Simulation summary

Compound; Symmetry; Case; Method; Result
Mg3 O24 P6 Ti4; #2; -; r²SCAN+U; "first-neighbor distance r(P–O) 1.49 Å; first-neighbor distance r(Ti–O) 1.88 Å; first-neighbor distance r(Mg–O) 1.99 Å"
Ba2ScAlO5; Cm; -; HSE06; calculated energy band gap 3.31 eV
tungsten sulfide selenide (WSeS); #187; -; r²SCAN+rVV10 shifted to the HSE06 gap; "calculated excess of the optical onset over the energy gap 0.81 eV; direct-transition absorption onset at α = 10 × 10⁴ cm⁻¹ 2.30 eV; direct optical absorption coefficient α at λ = 589 nm 6.7 per μm; photovoltaic efficiency limit of a 0.5 μm film from direct optical transitions 13.2 %"
D03 LaMg3(110)/chalcopyrite AgInTe2(110) junction; -; -; r²SCAN+rVV10; "minimum atom–atom distance between film and substrate 2.76 Å; interface dipole potential -0.865 eV"
Al2 Ca1 O6 Si1; #14; -; an estimate of Ce³⁺'s light (PBEsol ΔSCF and a learned potential's force constants); "estimated Ce³⁺ Stokes shift 0.33 eV; predicted full width at half maximum of each of the two Ce³⁺ emission sub-bands at 300 K 236 meV"
Bi1 Cu1 F6; #225; -; r²SCAN+U; E_f -2.05 eV per atom
C4H10N4O2; #15; -; HSE06; "calculated min. direct gap 4.69 eV; calculated band gap with SOC 4.68 eV"
Al2 Si4 Y3; #12; -; r2SCAN; cell volume per atom 19.7 Å³/atom
Au1 Ba1 Si1; #194; -; HSE06; frequency of the lowest Γ-point optical mode (negative values denote imaginary frequencies) 48.00 cm-1
Hf3 In1 Ti1; #44; uniaxially strained by +2% along [100]; PBEsol; "DOS within ~0.2 eV of EF 1.057 states/eV per atom; E_strain 1.209 meV atom⁻¹; σ (uniaxial, tension positive) 1.101 GPa"
Ni2FeSbO6; R3; -; HSE06; "maximum magnetic moment on an individual atom 4.01 μB; μ0M 0.00 T; energy of the lowest non-ferromagnetic order relative to the ferromagnetic state -25 meV per magnetic atom"
L12 CrPd3; -; -; r2SCAN; net magnetization 0.00 Bohr magnetons per atom